GaFe5P [#123] by r2SCAN → largest spin moment within a sphere 2.61 μB
PuGaRb2Br6 [#14] by r2SCAN+U → largest spin moment within a sphere 4.81 μB, best other order less best altermagnet -0.3 meV per magnetic atom
MnGeO [Cm] by r2SCAN → largest spin moment within a sphere 3.56 μB
MnKHP3O10 [#15] by r2SCAN+U → largest spin moment within a sphere 3.37 μB, best other order less best altermagnet -6.4 meV per magnetic atom
FeTi2O5 [Cmcm] by r2SCAN+U → largest spin moment within a sphere 3.40 μB
WIn2CsF8 [#2] by r2SCAN+U → largest spin moment within a sphere 0.91 μB
Ta2MnMg3N6 [#12] by r2SCAN → largest spin moment within a sphere 3.96 μB
La2MnIr3As4 [P-4m2] by r2SCAN → largest spin moment within a sphere 3.80 μB
CrCu2Rb2Te4 [#12] by r2SCAN+rVV10 → largest spin moment within a sphere 3.19 μB
RuTi6Sb2 [#189] by r2SCAN → largest spin moment within a sphere 0.35 μB
VPuNaBr6 [#163] by r2SCAN+U → largest spin moment within a sphere 4.81 μB
VNbSb4 [#8] by r2SCAN → largest spin moment within a sphere 0.57 μB
La3Co2Zn9 [Immm] by r2SCAN → largest spin moment within a sphere 1.73 μB
MoGdC2 [#62] by r2SCAN → largest spin moment within a sphere 6.91 μB, mean spin splitting in the top 1 eV of filled states 0.034 eV, mean spin splitting in the bottom 1 eV of empty states 0.031 eV, best other order less best altermagnet 0.5 meV per magnetic atom
NiRbCl3 [#194] by r2SCAN+U → largest spin moment within a sphere 1.67 μB, best other order less best altermagnet -1.0 meV per magnetic atom; vs observed: ordered moment 1.2 μB (for Ni, neutron diffraction)
Al3PtCo2Zr3 [#189] by r2SCAN → largest spin moment within a sphere 1.13 μB, mean spin splitting in the top 1 eV of filled states 0.014 eV, mean spin splitting in the bottom 1 eV of empty states 0.007 eV, largest spin polarisation of a current 0.0 %, best other order less best altermagnet 18 meV per magnetic atom